DFT results

| crystal | space group | case | theory | remark | result | lab value |
|---|---|---|---|---|---|---|
| Pd12P5 | I4/m, tetragonal | - | r²SCAN | - | absorption of a small sphere in water (400 to 700 nm) 17 μm²/μm³; absorption of a small sphere in water (700 to 1350 nm) 5.7 μm²/μm³ | - |
| BaMg2OsH8(102) slab | P42/mmc, tetragonal | outermost layer a half-occupied layer of H, subsurface Ba, from the bulk band edges | HSE | - | surface ionization energy 5.07 eV | - |
| NdCuGa3 | I4mm, tetragonal | - | GGA-PBEsol | - | lattice constant a 4.175 Å; lattice constant c 10.36 Å; density 7.669 g/cm³; mean distance to the nearest neighbour 2.535 Å | a = 4.202, c = 10.415 Å (293 K, diffraction) |
| CdAlSbSe | R3m, rhombohedral | lattice fixed to that of CdAlSbS | r²SCAN | - | lowest optical phonon at the zone centre (negative if imaginary) 38.71 cm⁻¹ | - |
| HfO2(010) [Pbca] grown on triclinic HfZrO4(001) [baddeleyite (001)], coincidence cell 2 | - | - | r2SCAN+rVV10 | - | work of separation 3.25 J/m²; shortest distance across 2.06 Å; interface dipole 0.399 eV | - |
| CuAlSi2P4 | I-42m, tetragonal | - | HSE | - | computed least direct gap 1.28 eV; density 3.04 g/cm³; energy above competing phases 37 meV/atom | - |
| interface of NaTaxNb1−xO3 (x = 0.5) with KNbO3, pseudomorphic on NaTa0.5Nb0.5O3(001) | - | - | a dielectric-dependent hybrid + spin-orbit coupling | this method failed a lab check: barrier for electrons | electron barrier from the first layer into the second -0.792 eV | - |
| Ti2Ta2In | I4/mmm, tetragonal | - | r²SCAN | - | colour CIELAB (L*) 78; colour CIELAB (a*) 4; colour CIELAB (b*) 8; colour CIELAB (C*) 9 | - |
| Sc6Ni2Al | Immm, orthorhombic | - | r²SCAN | - | interband ε2 (3 eV) 12; interband ε2 (5 eV) 5.6 | - |
| NdMn2Ge2 | I4/mmm, tetragonal | - | r²SCAN | - | mean Bader basin volume (Nd) 20.4 Å³; mean Bader basin volume (Mn) 14.4 Å³; mean Bader basin volume (Ge) 22.9 Å³ | - |
| ZrMn6Ga2Sn4 | P6/mmm, hexagonal | - | r²SCAN | - | sizes of spin moments (with spin-orbit coupling, Mn) 3.65 μB | - |
| amorphous (B2O3)0.384(CaO)0.29(SiO2)0.261(Al2O3)0.065 | - | - | r2SCAN+rVV10 | a learned potential made the glass | longitudinal speed of sound 5.59 km/s; transverse speed of sound 3.03 km/s | - |
| Ba4YPd3O12 | R-3m, rhombohedral | - | HSE | - | sizes of the largest moments within atomic spheres (Pd) 0.12 μB | - |
| SrIn2Bi2 | P63/mmc, hexagonal | - | r2SCAN+rVV10 | - | formation energy -0.47 eV per atom | - |
| vanadyl difluoride | P1, triclinic | - | r2SCAN+U | - | energy above hull 33 meV/atom; density 3.49 g/cm³ | VOF2 (phase not stated): density = 3.396 g/cm³ (293 K, pycnometry) |
| Cs2RaZn3F12 | R-3m, rhombohedral | - | r²SCAN | - | sizes of spin moments (with spin-orbit coupling, Zn) 0.22 μB; net spin moment (with spin-orbit coupling) 1.99 μB per formula unit | - |
| HfTaO3N | P21, monoclinic | evaluated at temperature T = 600 K | r²SCAN | - | frequency below which heat is carried in 100 nm grains (50%) 92 cm-1; frequency below which heat is carried in 100 nm grains (90%) 324 cm-1 | - |
| Ag2B2SeTe3 | C2 | +3% biaxial strain in the (001) plane | GGA-PBEsol | - | lowest optical phonon at the zone centre (negative if imaginary) 30.45 cm⁻¹ | - |
| AuCu2 | Cmcm, orthorhombic | - | GGA-PBEsol | - | volume 13.5 Å³ per atom | - |
| CaSb2S4 | C2 | - | r2SCAN+rVV10 and r2SCAN | - | strongest Raman line 339 cm-1; strongest Raman line percent of area 21; strongest Raman line efficiency 3100 ×10⁻⁹ per cm per sr; total Raman efficiency 15000 ×10⁻⁹ per cm per sr; mean electronic permittivity 7.21 | - |
| Ac2CdO4 | Pbca, orthorhombic | - | r²SCAN | - | hole self-trapping energy 0.18 eV; depth of the self-trapped hole's level 0.87 eV | - |
| Rb2PdPtO4 | Amm2 | +2.4% biaxial strain in the (100) plane | PBEsol+DMFT | - | largest lasting moment of a d shell in the paramagnet 0.062 μB; largest instantaneous moment of a d shell 0.904 μB; mass enhancement of the quasiparticles 1.007 | - |
| CaMg2F6 | C2/m, monoclinic | mobile holes (h⁺) | r2SCAN + spin-orbit coupling | The holes are so heavy that they may hop rather than move in bands, which the calculation assumes | Seebeck coefficient at 300 K (doping 1e+18 per cm³) 851 μV/K; Seebeck coefficient at 300 K (doping 1e+19 per cm³) 652 μV/K; Seebeck coefficient at 300 K (doping 1e+20 per cm³) 454 μV/K; Seebeck coefficient at 300 K (doping 1e+21 per cm³) 255 μV/K | - |
| Sc2OsPt | Fm-3m, cubic | - | r²SCAN | - | nearest neighbours (Sc–Os) 2.80 Å; nearest neighbours (Sc–Pt) 2.80 Å | - |
| amorphous (Ta2O5)0.379(TiO2)0.441(SiO2)0.179 | - | - | r²SCAN | a learned potential made the glass | static dielectric constant 15.882 | - |
| NbCrB | Pnma, orthorhombic | - | r²SCAN | - | field gradient Vzz (Nb) 1.87 ×10²¹ V/m²; field gradient's asymmetry (Nb) 0.63; quadrupole coupling size (Nb) 14.4 MHz; highest NQR line (Nb) 2.33 MHz; field gradient Vzz (Cr) 2.97 ×10²¹ V/m²; field gradient's asymmetry (Cr) 0.35 | - |
| KNaLiPS4 | I-4 | - | r²SCAN | - | bulk over shear modulus 1.94; longitudinal sound speed 4.83 km/s; transverse sound speed 2.67 km/s; mean sound speed 2.97 km/s; Debye temperature 312 K; minimum lattice thermal conductivity 0.70 W/(m K) | - |
| GdIrCl6 | C2, monoclinic | - | r2SCAN+rVV10 | - | magnetisation 0.40 T | - |
| BaCa2Sb2 | P-3m1, trigonal | - | r2SCAN+rVV10 | - | hole mass (in the ab plane) 2.1 m_e; hole mass (along c) 0.42 m_e | - |
| TiHg | P4/mmm, tetragonal | - | r²SCAN | - | resistivity times mean free path along worst axis 17.6 ×10⁻¹⁶ Ω m² | - |
| cadmium diphosphide | I4122, tetragonal | - | r²SCAN | signs depend on the cell's orientation | piezoelectric stress coefficient (e14) -0.27 C/m² | - |
| cubic TiN(100) grown on cubic V3Si(100) | - | - | r2SCAN+rVV10 | - | work of separation 2.60 J/m²; shortest distance across 1.93 Å; contact potential -0.898 eV | - |